Simulation summary

Q: What does r²SCAN+rVV10 give for Ag2SnTe3 in Cmc21, #36?
A: The constant-volume heat capacity at 50 K is 82.8 J/(mol K), the constant-volume heat capacity at 100 K is 123.0 J/(mol K), the constant-volume heat capacity at 200 K is 141.6 J/(mol K), the constant-volume heat capacity at 298 K is 145.8 J/(mol K), the constant-volume heat capacity at 600 K is 148.8 J/(mol K) and the constant-volume heat capacity at 1000 K is 149.4 J/(mol K).

Q: What does PBEsol+DMFT give for Mo2Ir3Co3 in Amm2?
A: The γel is 29.032 mJ/(mol K²).

Task: estimate the PBEsol+DMFT result for SrFe2Se4 in I4/m, #87 (+2.4% biaxial strain parallel to (001), zero out-of-plane strain).
Answer: γel 34.664 mJ/(mol K²)

Task: estimate the PBEsol+DMFT result for VWSe2Te2 in P3m1, #156 (at the lattice parameters of TaWSe2Te2).
Answer: γel 22.620 mJ/(mol K²)

Task: estimate the r2SCAN result for Zr3Fe4As4 in Pm.
Answer: energy above hull (E_hull) 104 meV/atom, crystal binding energy relative to isolated atoms 4.94 eV/atom, density of states at the Fermi level 0.29 per eV per atom, unrenormalised electronic heat capacity coefficient 7.5 mJ/(mol K²) and ρ 7.11 g/cm³

Q: What does r²SCAN, harmonic, at constant volume give for Zn3BeS4 in R3m?
A: The harmonic vibrational heat capacity at 298 K calculated with r2SCAN is 172.8 J/(mol K).

Task: estimate the PBEsol+DMFT result for CaRuCoAs2 in I-4m2, #119.
Answer: γel 6.930 mJ/(mol K²)

Q: What does r2SCAN give for SrHgSn in P63mc, #186?
A: The energy above hull (E_hull) is 0.0 meV/atom, the crystal binding energy relative to isolated atoms is 2.48 eV/atom, the density of states at the Fermi level is 0.08 per eV per atom, the unrenormalised electronic heat capacity coefficient is 0.57 mJ/(mol K²), the ρ is 7.69 g/cm³ and the DFT+SOC formation energy is -0.677 eV/atom.

Task: estimate the r2SCAN result for barium selenate (BaSeO4) in P21/c, #14.
Answer: phonon entropy Sph(50 K) 18.6 J/(mol K), phonon entropy Sph(100 K) 53.4 J/(mol K), phonon entropy Sph(200 K) 108.6 J/(mol K), phonon entropy Sph(298 K) 150.6 J/(mol K), phonon entropy Sph(600 K) 238.8 J/(mol K) and phonon entropy Sph(1000 K) 310.8 J/(mol K)
As measured, BaSeO4 (Pnma) has a standard entropy of 42 cal/(mol K) (298 K).

Task: estimate the r2SCAN result for Rh5GeSi2 in Pbam, #55.
Answer: energy above hull (E_hull) 60 meV/atom, crystal binding energy relative to isolated atoms 5.70 eV/atom, density of states at the Fermi level 0.53 per eV per atom, unrenormalised electronic heat capacity coefficient 10.00 mJ/(mol K²) and ρ 9.80 g/cm³

Q: What does r2SCAN give for Ag2Al3 in P-1, #2?
A: The energy above hull (E_hull) is 54 meV/atom, the crystal binding energy relative to isolated atoms is 3.28 eV/atom, the density of states at the Fermi level is 0.31 per eV per atom, the unrenormalised electronic heat capacity coefficient is 3.70 mJ/(mol K²) and the ρ is 6.00 g/cm³.

Q: What does r2SCAN give for Pd5Au4Zn in P4/mmm?
A: The energy above hull (E_hull) is 9 meV/atom, the crystal binding energy relative to isolated atoms is 3.78 eV/atom, the density of states at the Fermi level is 0.40 per eV per atom, the unrenormalised electronic heat capacity coefficient is 9.4 mJ/(mol K²), the ρ is 14.63 g/cm³ and the DFT+SOC formation energy is -0.224 eV/atom.

Task: estimate the PBEsol+DMFT result for CrFe3 in Pm-3n, #223.
Answer: γel 61.32 mJ/(mol K²)

Q: What does r2SCAN give for La2Pd4GaAs3 in P-4m2, #115?
A: The energy above hull (E_hull) is 59 meV/atom, the crystal binding energy relative to isolated atoms is 4.58 eV/atom, the density of states at the Fermi level is 0.42 per eV per atom, the unrenormalised electronic heat capacity coefficient is 9.8 mJ/(mol K²) and the ρ is 8.49 g/cm³.

Task: estimate the PBEsol+DMFT result for tetragonal dichromium boride (Cr2B).
Answer: γel 7.983 mJ/(mol K²)
Measurements on Cr2B (Fddd) find a Sommerfeld coefficient of 11.1 mJ/(mol K²) (from 2 to 10 K, from the heat capacity, on a polycrystal).

Q: What does PBEsol+DMFT give for CuAgIrBr6 in R3, #146 (+1.2% (0001) biaxial strain)?
A: The γel is 29.115 mJ/(mol K²).